At the DFT (r2SCAN) level, Zr5Ag4 [I4/mmm] shows a mean atomic volume of 20.3 Å³/atom. According to DFT (LDA), wurtzite BeO (at 20 GPa) has a mean atomic volume of 6.2 Å³/atom. Experimentally, BeO (P63mc) at ambient pressure has a volume of 6.90 Å³/atom (diffraction). At the DD-RSH-CAM with spin-orbit coupling level, Rb2O2 [Immm] shows a calculated bandgap difference (lowest direct − fundamental, DD-RSH-CAM) of 0.07 eV. At the DFT (r2SCAN) level, TcMn6Ir6 [P4/mmm] shows a density of 14.64 g/cm3, an energy above the convex hull of competing phases of 33 meV per atom, a cohesion energy of 5.67 eV atom⁻¹ and a density of states at the Fermi level of 0.50 per eV per atom. At the HSE06 with spin-orbit coupling where it matters level, YGeSbO6 [P312] (carriers: electrons) shows a CBM effective mass of 0.42 m_e. At the rev-vdW-DF2 level, AgCu2In [P-6m2] (remark: doubtful) shows a ⟨v_F⟩ of 9.768 10⁵ m/s. At the r2SCAN+U level, HgFe12O13Cl12 [Pm] shows a formation energy from the elements of -1.38 eV atom⁻¹. At the DFT (r2SCAN) level, TiNbS2 [P-6m2] shows a mean atomic volume of 15.2 Å³/atom.